First-principles data

triclinic C20H12Br2N2 (No. 2) by r2SCAN+rVV10 shifted to the HSE06 gap -> refractive index at long wavelengths 1.94, electronic permittivity 3.75, refractive index at 589 nm 2.04, birefringence at long wavelengths 0.530, birefringence at 589 nm 0.674, Abbe number 10
triclinic MnInF3 (No. 2) by r2SCAN+U+rVV10 shifted to the HSE06 gap -> refractive index at 589 nm (nearly perpendicular to the bc plane) 1.90, refractive index at 589 nm (at 24° from c) 2.00, refractive index at 589 nm (at 14° from b) 2.84
rhombohedral Zr3TaSe8 (No. 166) by r2SCAN+rVV10 -> states at the Fermi level per eV per atom of its element (Zr 4d) 0.54, states at the Fermi level per eV per atom of its element (Ta 5d) 1.39, states at the Fermi level per eV per atom of its element (Se 4p) 0.11
amorphous Ge18Nb11La7Te64 oxide by r2SCAN with HSE06's shift (remark: a learned potential made the glass) -> computed Tauc gap 3.869 eV, refractive index at 633 nm 2.088
cubic Mn2IrAl (No. 216) by r2SCAN meta-GGA (remark: elastically unstable) -> density 9.87 g/cm³
orthorhombic La3AsS6 (No. 36) by r2SCAN+rVV10 -> bulk modulus 47 GPa
hafnon (hafnium orthosilicate), V_O–V_Hf pair by PBE0 (remark: the host may rearrange around v_Hf–v_O(+3); v_Hf–v_O(+3) may not be converged; the host may rearrange around v_Hf–v_O(+2)) -> transition level above valence band (+3/+2) 0.90 eV
tetragonal Ni2InGa (No. 123) by r2SCAN meta-GGA -> mean Bader basin volume (Ni) 12.8 Å³, mean Bader basin volume (In) 16.5 Å³, mean Bader basin volume (Ga) 12.0 Å³
rhombohedral BTO, Ni_i center by DD-RSH-CAM (remark: further charges may be stable) -> zero phonon line (hole capture at charge +1) 3.44 eV, relaxation energy (hole capture at charge +1) 1.62 eV, mean phonon energy (hole capture at charge +1) 64 meV, lower bound on the Huang Rhys factor (hole capture at charge +1) 25.1, classical barrier to nonradiative capture (hole capture at charge +1) 0.51 eV, emission peak if radiative (hole capture at charge +1) 1.82 eV
tetragonal ZnMnGa4Se8 (No. 81) by Boltzmann equation in r2SCAN+rVV10 -> share of the lattice thermal conductivity that is tunnelling between modes at 300 K by the Boltzmann equation in r2SCAN 1.00 %, mean width of the phonons, as a share of their frequency, at 300 K by the Boltzmann equation in r2SCAN 0.80 %
cubic NbPtAl (No. 216) by EV93 -> computed band gap 0.19 eV
monoclinic Ac3Si2S8I (No. 15), Zr_Ac center, site 8f at 0.2 0.38 0.68 by HSE06 hybrid DFT -> transition level above valence band (+1/0) 1.98 eV, transition level below conduction band (+1/0) 2.03 eV, transition level above valence band (0/-1) 3.16 eV, transition level below conduction band (0/-1) 0.84 eV
Hf5Si3 (P63/mcm) by r2SCAN meta-GGA -> colour CIELAB (L*) 77, colour CIELAB (a*) 0.00, colour CIELAB (b*) 2, colour CIELAB (C*) 2
Ag(111)/LiF(001) by r2SCAN+rVV10 with HSE06 band edges -> electron barrier 6.23 eV
Ca3Pd3Ga8 (Immm) by r2SCAN meta-GGA -> resistivity times mean free path along worst axis 35.7 ×10⁻¹⁶ Ω m²
tetragonal K5AgO2S (No. 123) by r2SCAN+rVV10 -> electron mass (in the ab plane) 1.0 m_e, electron mass (along c) 2.5 m_e
R-3m Bi2Se3(0001)/P-3m1 CaMg2N2(0001) interface by r2SCAN+rVV10 with HSE06 band edges -> valence offset (film less substrate) -0.959 eV, conduction offset (film less substrate) -4.04 eV
orthorhombic lanthanum tantalate (LaTaO4) (No. 36), -1% uniaxial strain along [010] by r2SCAN meta-GGA -> lowest optical phonon at the zone centre (negative if imaginary) 54.03 cm⁻¹, mean electronic relative permittivity 4.700, long-wavelength refractive index (mean over directions) 2.168; vs experimental value: unstrained LaTaO4 (monoclinic P21/c): electronic permittivity 4.63 (ceramic, 300 K, infrared reflectivity fit)
IrIn5 (I4/mcm) by r2SCAN meta-GGA -> computed band gap 0.00 eV
rhombohedral silver tantalate (AgTaO3) (No. 167) by r2SCAN meta-GGA (remark: has imaginary modes) -> electronic permittivity 5.94, refractive index 2.44, birefringence 0.003, reflectance below the gap 0.175, electronic polarisability 8.99 Å³ per formula unit, highest polar longitudinal frequency 769 cm-1
InGa2PAs2 (Cm) by DFT (PBEsol) -> hole mass (harmonic mean over directions) 0.070 m_e, shear modulus (Hill average) 38.80 GPa, Young's modulus (Hill average) 97.83 GPa, Poisson's ratio (Hill average) 0.261, Vickers hardness (empirical estimate) 5.858 GPa
tetragonal Ba2Cu3AlGe4 (No. 115) by r2SCAN meta-GGA -> quadrupole coupling size (Al) 3.43 MHz, highest NQR line (Al) 1.03 MHz
orthorhombic Sr3Cu2Sn7 (No. 65) by r2SCAN meta-GGA -> mean Bader charge (Sr) 1.35 e, mean Bader charge (Cu) -0.40 e, mean Bader charge (Sn) -0.47 e
tetragonal CeRuSbO (No. 129) by HSE06 hybrid DFT -> density of states within about 0.2 eV of the Fermi level 0.185 states/eV per atom, spin polarisation near the Fermi level -0.98 %, largest spin moment on one atom 0.917 μB
triclinic KNbH2Cl8 (No. 2) by HSE06 hybrid DFT -> computed band gap 3.47 eV
PtGe3Ni2Si3 (Amm2), at 8 GPa by DFT (PBEsol) -> volume 13.8 Å³/atom
tetragonal Ba3Fe2O7 (No. 139) by r2SCAN+U -> states at the Fermi level per eV per atom of its element (Ba 5d) 0.012, states at the Fermi level per eV per atom of its element (Fe 3d) 0.17, states at the Fermi level per eV per atom of its element (O 2p) 0.23
rhombohedral Sn3PtS7Te (No. 160) by DFT-LDA -> computed band gap 0.32 eV
tetragonal MnTh2N4 (No. 139) by r2SCAN meta-GGA -> formation energy -1.50 eV/atom
monoclinic MoWOF8 (No. 8) by HISS -> net magnetic moment 0.18 μB/atom
monolayer WS2 on Co(0001) by r2SCAN+rVV10 with HSE06 band edges (remark: this method failed a lab check: a barrier's change between two contacts, against spectra) -> electron barrier 0.737 eV, hole barrier 1.33 eV
monoclinic Cs3NaAuI2Cl (No. 6) by r2SCAN meta-GGA -> mean distance from the Na site to its 6 nearest neighbours 3.609 Å